Crystal, Symmetry, System, Method, Remark, Result, experimental value
Al2Ca3N4, C2/c, at 300 kelvin, DFT-r2SCAN, -, lattice thermal conductivity (a) 5.5 W/(m K); lattice thermal conductivity (b) 5.5 W/(m K); lattice thermal conductivity (c) 6.3 W/(m K), -
Co3ZnF8, C222, at 300 kelvin, r2SCAN+U, -, lattice thermal conductivity (a) 4.4 W/(m K); lattice thermal conductivity (b) 4.8 W/(m K); lattice thermal conductivity (c) 3.6 W/(m K), -
V5Te4, C2/m, at 300 kelvin, DFT-r2SCAN, -, lattice thermal conductivity (a) 4.0 W/(m K); lattice thermal conductivity (b) 11 W/(m K); lattice thermal conductivity (c) 4.3 W/(m K), -
ScTaSi2O8, I-4m2, at 600 K, DFT-r2SCAN, -, lattice thermal conductivity 7.5 W/(m K); isotopically pure lattice thermal conductivity 7.5 W/(m K); lattice thermal conductivity in 100 nm grains 5.6 W/(m K); lattice thermal diffusivity 2.1 mm²/s; isochoric heat capacity 3.49 MJ/(m³ K); heat capacity weighted anharmonic linewidth percent of frequency 2.2, -
BaMnSi2S6, C2/c, at 600 K, DFT-r2SCAN, -, lattice thermal conductivity (a) 0.77 W/(m K); lattice thermal conductivity (b) 0.64 W/(m K); lattice thermal conductivity (c) 1.1 W/(m K), -
Pd3MnO8, R-3m, at 300 kelvin, DFT-r2SCAN, -, lattice thermal conductivity (a) 70 W/(m K); lattice thermal conductivity (b) 70 W/(m K); lattice thermal conductivity (c) 67 W/(m K), -
Ba3TeSe2, P-3m1, at 600 kelvin, r2SCAN+rVV10, -, lattice thermal conductivity 2.4 W/(m K); isotopically pure lattice thermal conductivity 2.4 W/(m K); lattice thermal conductivity in 100 nm grains 2.0 W/(m K); lattice thermal diffusivity 2.2 mm²/s; isochoric heat capacity 1.08 MJ/(m³ K); heat capacity weighted anharmonic linewidth percent of frequency 2.8, -
ZrMgSe3, P2_1/m, at 300 kelvin, r2SCAN+rVV10, -, lattice thermal conductivity 2.5 W/(m K); isotopically pure lattice thermal conductivity 2.5 W/(m K); lattice thermal conductivity in 100 nm grains 1.8 W/(m K); lattice thermal diffusivity 1.5 mm²/s; isochoric heat capacity 1.63 MJ/(m³ K); heat capacity weighted anharmonic linewidth percent of frequency 2.7, -
SrNb2O6, P21/c, at 600 K, DFT-r2SCAN, -, lattice thermal conductivity 2.4 W/(m K); isotopically pure lattice thermal conductivity 2.4 W/(m K); lattice thermal conductivity in 100 nm grains 2.2 W/(m K); lattice thermal diffusivity 0.85 mm²/s; isochoric heat capacity 2.89 MJ/(m³ K); heat capacity weighted anharmonic linewidth percent of frequency 5.0, -
Cu2Na2Si4O11, P-1, at 300 kelvin, DFT-r2SCAN, -, lattice thermal conductivity (a) 4.1 W/(m K); lattice thermal conductivity (b) 2.9 W/(m K); lattice thermal conductivity (c) 1.8 W/(m K), -
TaOBr3, C2/m, at 300 kelvin, r2SCAN+rVV10, -, lattice thermal conductivity 3.1 W/(m K); isotopically pure lattice thermal conductivity 3.1 W/(m K); lattice thermal conductivity in 100 nm grains 2.6 W/(m K); lattice thermal diffusivity 2.1 mm²/s; isochoric heat capacity 1.46 MJ/(m³ K); heat capacity weighted anharmonic linewidth percent of frequency 2.4, -
Y3MnAlS7, P63, at 600 K, DFT-r2SCAN, -, lattice thermal conductivity 1.1 W/(m K); isotopically pure lattice thermal conductivity 1.1 W/(m K); lattice thermal conductivity in 100 nm grains 0.93 W/(m K); lattice thermal diffusivity 0.55 mm²/s; isochoric heat capacity 1.94 MJ/(m³ K); heat capacity weighted anharmonic linewidth percent of frequency 5.3, -
Al2Mg2BaN4, Cm, at 300 kelvin, DFT-r2SCAN, -, lattice thermal conductivity (a) 12 W/(m K); lattice thermal conductivity (b) 17 W/(m K); lattice thermal conductivity (c) 10 W/(m K), -
PbFCl-type NdSF, -, at 300 kelvin, DFT-r2SCAN, -, lattice thermal conductivity 5.6 W/(m K); isotopically pure lattice thermal conductivity 5.6 W/(m K); lattice thermal conductivity in 100 nm grains 3.9 W/(m K); lattice thermal diffusivity 2.7 mm²/s; isochoric heat capacity 2.09 MJ/(m³ K); heat capacity weighted anharmonic linewidth percent of frequency 2.0, -
KAlF4, P21/m, at 300 K, DFT-r2SCAN, -, lattice thermal conductivity 3.5 W/(m K); isotopically pure lattice thermal conductivity 3.5 W/(m K); lattice thermal conductivity in 100 nm grains 3.2 W/(m K); lattice thermal diffusivity 1.4 mm²/s; isochoric heat capacity 2.46 MJ/(m³ K); heat capacity weighted anharmonic linewidth percent of frequency 3.9, -
MoAlInO6, P4_2nm, at 600 kelvin, DFT-r2SCAN, -, lattice thermal conductivity 4.0 W/(m K); isotopically pure lattice thermal conductivity 4.0 W/(m K); lattice thermal conductivity in 100 nm grains 3.4 W/(m K); lattice thermal diffusivity 1.1 mm²/s; isochoric heat capacity 3.48 MJ/(m³ K); heat capacity weighted anharmonic linewidth percent of frequency 4.9, -
chalcopyrite CdGeAs2, -, at 300 kelvin, r2SCAN+rVV10, -, lattice thermal conductivity 6.7 W/(m K); isotopically pure lattice thermal conductivity 6.8 W/(m K); lattice thermal conductivity in 100 nm grains 2.9 W/(m K); lattice thermal diffusivity 4.3 mm²/s; isochoric heat capacity 1.57 MJ/(m³ K); heat capacity weighted anharmonic linewidth percent of frequency 1.4, "thermal conductivity 4.8 W/(m K) (chalcopyrite, 300 K)"
NbAlO4, Pbcn, at 300 kelvin, DFT-r2SCAN, -, lattice thermal conductivity (a) 7.3 W/(m K); lattice thermal conductivity (b) 3.7 W/(m K); lattice thermal conductivity (c) 7.3 W/(m K), "NbAlO4 (C2/m): thermal conductivity 2 W/(m K) (polycrystal, 90.6% dense, 298 K, laser flash with DSC heat capacity)"
InCoLa3S7, P6_3, at 300 kelvin, DFT-r2SCAN, -, lattice thermal conductivity 1.1 W/(m K); isotopically pure lattice thermal conductivity 1.1 W/(m K); lattice thermal conductivity in 100 nm grains 0.82 W/(m K); lattice thermal diffusivity 0.65 mm²/s; isochoric heat capacity 1.63 MJ/(m³ K); heat capacity weighted anharmonic linewidth percent of frequency 4.3, -
Bi2PdRuZr2, I-42d, at 600 kelvin, DFT-r2SCAN, -, lattice thermal conductivity (a) 4.1 W/(m K); lattice thermal conductivity (b) 4.1 W/(m K); lattice thermal conductivity (c) 4.1 W/(m K), -
modified spinel Mg2SiO4, -, at 300 kelvin, DFT-r2SCAN, -, lattice thermal conductivity 20 W/(m K); isotopically pure lattice thermal conductivity 21 W/(m K); lattice thermal conductivity in 100 nm grains 11 W/(m K); lattice thermal diffusivity 7.1 mm²/s; isochoric heat capacity 2.85 MJ/(m³ K); heat capacity weighted anharmonic linewidth percent of frequency 0.79, "Mg2SiO4 (forsterite, Pnma): thermal conductivity 5.12 W/(m K) (average over directions)"
CoPr2BaS5, I4/mcm, at 600 kelvin, DFT-r2SCAN, -, lattice thermal conductivity (a) 0.85 W/(m K); lattice thermal conductivity (b) 0.85 W/(m K); lattice thermal conductivity (c) 0.85 W/(m K), -
ordered W0.75Mo0.25Te0.5Se1.5, P-6m2, at 300 kelvin, r2SCAN+rVV10, -, lattice thermal conductivity 30 W/(m K); isotopically pure lattice thermal conductivity 32 W/(m K); lattice thermal conductivity in 100 nm grains 13 W/(m K); lattice thermal diffusivity 17 mm²/s; isochoric heat capacity 1.77 MJ/(m³ K); heat capacity weighted anharmonic linewidth percent of frequency 0.28, -
RuAlSrO6, P312, at 300 kelvin, DFT-r2SCAN, -, lattice thermal conductivity (a) 3.7 W/(m K); lattice thermal conductivity (b) 3.7 W/(m K); lattice thermal conductivity (c) 2.3 W/(m K), -
ZrBaSi2O7, P2_1/c, at 300 kelvin, DFT-r2SCAN, -, lattice thermal conductivity (a) 3.2 W/(m K); lattice thermal conductivity (b) 3.0 W/(m K); lattice thermal conductivity (c) 3.4 W/(m K), -
Ti6Ge5, Ibam, at 600 K, DFT-r2SCAN, "metallic, and in good metals electrons carry most of the heat; by r2SCAN, their part is 4.2 W/(m K) at 300 K; the lattice part leaves out scattering by electrons, so may be too high", lattice thermal conductivity (a) 3.3 W/(m K); lattice thermal conductivity (b) 2.5 W/(m K); lattice thermal conductivity (c) 3.2 W/(m K), -
SnSr2S3F2, Pnma, at 600 kelvin, DFT-r2SCAN, -, lattice thermal conductivity 1.1 W/(m K); isotopically pure lattice thermal conductivity 1.1 W/(m K); lattice thermal conductivity in 100 nm grains 0.97 W/(m K); lattice thermal diffusivity 0.58 mm²/s; isochoric heat capacity 1.92 MJ/(m³ K); heat capacity weighted anharmonic linewidth percent of frequency 5.9, -
TiCoLa2O6, P2_1/c, at 300 kelvin, r2SCAN+U, -, lattice thermal conductivity 3.9 W/(m K); isotopically pure lattice thermal conductivity 3.9 W/(m K); lattice thermal conductivity in 100 nm grains 2.6 W/(m K); lattice thermal diffusivity 1.4 mm²/s; isochoric heat capacity 2.72 MJ/(m³ K); heat capacity weighted anharmonic linewidth percent of frequency 3.1, -
brownmillerite-type Al2Ca2O5, -, at 300 kelvin, DFT-r2SCAN, -, lattice thermal conductivity (a) 4.7 W/(m K); lattice thermal conductivity (b) 5.6 W/(m K); lattice thermal conductivity (c) 6.3 W/(m K), -
AlGaS3, Cmc2_1, at 300 kelvin, r2SCAN+rVV10, -, lattice thermal conductivity (a) 12 W/(m K); lattice thermal conductivity (b) 1.7 W/(m K); lattice thermal conductivity (c) 12 W/(m K), -
HfCoLa2O6, P2_1/c, at 600 kelvin, r2SCAN+U, -, lattice thermal conductivity 2.1 W/(m K); isotopically pure lattice thermal conductivity 2.1 W/(m K); lattice thermal conductivity in 100 nm grains 1.8 W/(m K); lattice thermal diffusivity 0.72 mm²/s; isochoric heat capacity 2.96 MJ/(m³ K); heat capacity weighted anharmonic linewidth percent of frequency 6.4, -
In2BaO4, Pnma, at 300 kelvin, DFT-r2SCAN, -, lattice thermal conductivity (a) 5.2 W/(m K); lattice thermal conductivity (b) 9.3 W/(m K); lattice thermal conductivity (c) 4.1 W/(m K), -